Calculated properties

Compound; Symmetry; Case; Method; Remark; Result; measured
orthorhombic HfCuCsSe2S; No. 63; -; r2SCAN+rVV10; -; "mean Bader basin volume V_Bader of Cs 34.1 Å³; mean Bader basin volume V_Bader of Cu 13.1 Å³; mean Bader basin volume V_Bader of Hf 12.9 Å³; mean Bader basin volume V_Bader of Se 32.2 Å³; mean Bader basin volume V_Bader of S 24.5 Å³"; -
tetragonal ordered In0.5Ga0.5N; No. 122; -; GW (G0W0 from r2SCAN); -; "computed minimum direct band gap 1.49 eV; QP weight at the VBM 0.76; quasiparticle residue at the bottom of the conduction band 0.80; computed band gap in the presence of spin-orbit coupling 1.49 eV; computed Eg^dir (with SOC) 1.49 eV"; In0.5Ga0.5N (alloy, wurtzite, P63mc): band gap = 1.75 eV (film, 295 K, optical absorption)
Ba2Zn2Bi2O; P63/mmc; holes; r2SCAN + spin-orbit coupling; The undoped crystal's own electrons and holes change the coefficient by 10 μV/K or more up to 10¹⁸ per cm³ at 300 K, up to 10¹⁹ at 600 K and up to 10²⁰ at 900 K, and the second set's often at heavier doping and lower temperature too. Those values, of which some even have their sign reversed, hang on the gap, and on giving electrons and holes the same relaxation time. r2SCAN can close a real gap; "900 K Seebeck coefficient when doped to 1e+18 carriers per cubic centimeter -67 μV/K; 900 K Seebeck coefficient when doped to 1e+20 carriers per cubic centimeter 120 μV/K"; -
monoclinic Sn3GaRh2Ca2; No. 8; -; r²SCAN; metallic, and in good metals electrons carry most of the heat; "Pugh ratio (K/G) 1.97; compressional wave velocity 4.25 km/s; vt 2.34 km/s; mean sound velocity vm 2.61 km/s; Debye temperature θD 280 K; theoretical minimum κL 0.64 W/(m K)"; -
monoclinic Al2SrGeO6; No. 15; -; r2SCAN shifted to the HSE06 gap; -; "b-axis refractive index at 589 nm 1.63; refractive index na at 589 nm 1.63; RI (λ = 589 nm, ⊥ ab plane) 1.68"; -
orthorhombic CoNbSi (210) surface; No. 62; Si termination above Nb; r²SCAN; -; outward relaxation of surface Si atoms relative to the slab center 0.04 Å; -
monoclinic InCuSeS (110) surface; No. 9; S termination above In, from the bulk band edges; HSE; -; surface EA 4.87 eV; -
hexagonal Sn2Ga3RhSc3; No. 189; -; r²SCAN; -; "shear modulus 53.1 GPa; Young's modulus 133 GPa; Poisson's coefficient ν 0.25; density ρ 6.50 g/cm^3; modulus of hydrostatic compression 88.8 GPa; universal anisotropy factor AU 0.26"; -
orthorhombic Ce(SO4)2·4H2O; No. 70; -; r2SCAN+rVV10 shifted to the HSE06 gap; -; "computed absorption onset energy minus bandgap 0.03 eV; threshold energy for direct absorption of 10 per micrometer 2.82 eV; α at 589 nm (direct transitions only) 0.00 per μm; limiting efficiency of a 0.5-micrometre-thick solar cell based on the direct absorption spectrum 8.1 %"; -
tetragonal La4Si2O7Se3; No. 141; point defect V(Se), 4a site at (0, 0.75, 0.12); r2SCAN with HSE06 band edges; further charges may be stable; "(+2/+1) thermodynamic transition level above the valence band edge 2.01 eV; (+2/+1) thermodynamic transition level below the conduction band edge 1.32 eV; (+1/0) thermodynamic transition level above the valence band edge 2.80 eV; (+1/0) thermodynamic transition level below the conduction band edge 0.53 eV"; -
tetragonal ScY2Te2; No. 127; -; r2SCAN+rVV10; -; "electric field gradient Vzz at Y -3.95 ×10²¹ V/m²; EFG asymmetry (Y) 0.38; electric field gradient Vzz at Sc -3.95 ×10²¹ V/m²; EFG asymmetry (Sc) 0.00; size of the Sc NMR quadrupolar coupling CQ 21.0 MHz; highest-frequency Sc NQR line 4.50 MHz"; -
BiAsSe2Te; R-3m; -; PET-OMat-S+D3(BJ) (machine-learned potential); -; "Voigt–Reuss–Hill shear modulus 23.44 GPa; modulus of elasticity (Hill average) 57.81 GPa; elastic stiffness c11 84.11 GPa; elastic stiffness c12 20.58 GPa; elastic stiffness c13 22.55 GPa; elastic stiffness c33 42.02 GPa"; -
rhombohedral TbCsS2; No. 166; -; r2SCAN+rVV10 shifted to the HSE06 gap; -; "no(589 nm) 2.30; RI at 589 nm (along c) 2.23"; -
triclinic Mo2FeLiO8; No. 2; -; r2SCAN+U; -; "mean Bader basin volume V_Bader of Li 3.4 Å³; mean Bader basin volume V_Bader of Fe 7.5 Å³; mean Bader basin volume V_Bader of Mo 10.4 Å³; mean Bader basin volume V_Bader of O 16.0 Å³"; -
orthorhombic NiScSi; No. 62; -; r²SCAN; -; "a-axis plasma energy 2.7 eV; ħω_p,b 4.6 eV; plasma energy along the c axis 2.4 eV"; -
orthorhombic AlIrZr; No. 62; -; r²SCAN; metallic, and in good metals electrons carry most of the heat; "Pugh ratio (K/G) 4.23; compressional wave velocity 4.75 km/s; vt 2.01 km/s; mean sound velocity vm 2.27 km/s; Debye temperature θD 262 K; theoretical minimum κL 0.73 W/(m K)"; -
Ta (110) [Im-3m] deposited on GaSb (110) [F-43m]; -; -; r2SCAN+rVV10; this method failed a lab check: work of separation; work per unit area to separate the interface into two free surfaces 2.51 J m⁻²; -
TaB2 (10-12) [P6/mmm] deposited on Ca4Al6O13 (100) [I-43m]; -; -; r2SCAN+rVV10; this method failed a lab check: work of separation; work per unit area to separate the interface into two free surfaces 1.56 J m⁻²; -
SrCaCu2As2; P-3m1; -; PET-OMat-S (machine-learned potential); -; softest optical mode frequency at q = 0 (negative if unstable) 78.51 cm^-1; -
tetragonal EuLi2SiSe4; No. 121; -; r²SCAN; -; "electric field gradient Vzz at Li 0.171 ×10²¹ V/m²; EFG asymmetry (Li) 0.00; size of the Li NMR quadrupolar coupling CQ 0.165 MHz; highest-frequency Li NQR line 0.083 MHz; electric field gradient Vzz at Eu -2.89 ×10²¹ V/m²; EFG asymmetry (Eu) 0.00"; -
tetragonal Ga2InRuBa; No. 123; -; r²SCAN; -; "perceptual lightness L* 73; CIELAB a* 2; CIELAB b* 0.00; C* 2"; -
tetragonal LaOF (100) surface; No. 129; a half layer of LaOF termination above LaOF, from the bulk band edges; r²SCAN; -; surface ionization potential 5.32 eV; -
monoclinic USc2K3Se6; No. 12; -; r2SCAN+rVV10; -; "distance between the nearest scandium and selenium atoms 2.76 Å; distance between the nearest uranium and selenium atoms 2.92 Å; distance between the nearest potassium and selenium atoms 3.17 Å"; -
tetragonal FeCuLuBaO5; No. 99; -; r2SCAN+U and HSE06; -; "C11 281 GPa; C12 168 GPa; C13 71.6 GPa; C33 103 GPa; C44 50.5 GPa; C66 130 GPa"; -